* Ga3Al5PAs7 (No. 6), +1.6% uniaxial strain along [001]: HSE06 theoretical minimum direct band gap 1.875 eV, strain energy E_s 2.326 meV/atom, uniaxial tensile stress (negative in compression) 2.127 GPa
* CsEu(SO4)2 (No. 147): r²SCAN density of states effective mass for electrons 5.7 mₑ, effective conduction band density of states (300 K) 3.4e+20 cm⁻³, exchange splitting between the conduction band minima of the two spin channels 3.98 eV, valence-band hole effective mass 13 mₑ, density of states effective mass of holes 12 mₑ, N_V (300 K) 1e+21 cm⁻³
* CaZr5C3 (No. 12): r²SCAN (remark: the magnetic order is undecided) largest atomic magnetic moment 0.13 μB, magnetization 0.01 T, spin polarization ratio at the Fermi energy (absolute value) 21 %
* C12H7BrCl2O3S (No. 2): r2SCAN+rVV10 mean Bader effective charge Q_B of C 0.04 e, mean Bader effective charge Q_B of H 0.11 e, mean Bader effective charge Q_B of O -1.32 e, mean Bader effective charge Q_B of S 3.20 e, mean Bader effective charge Q_B of Br -0.05 e, mean Bader effective charge Q_B of Cl -0.22 e
* Rb2LaYTe4 (No. 10): vdW-DF-cx cell volume per atom 38.3 Å3/atom
* In2B3P5 (No. 44): PET-OMAD-S (machine-learned potential) heat of formation -0.09 eV/atom
* dysprosium(III) oxide (No. 206): vdW-DF2 cell volume per atom 16.0 Å3/atom; vs experiment: volume 15.01 Å³/atom (diffraction)
* W6Mo2Cr (Fmmm): r²SCAN V_zz(Cr) 0.85 ×10²¹ V/m², asymmetry parameter of the electric field gradient at Cr 0.60, size of the Cr NMR quadrupolar coupling C_Q 3.09 MHz, maximum chromium nuclear quadrupole resonance (NQR) frequency 1.63 MHz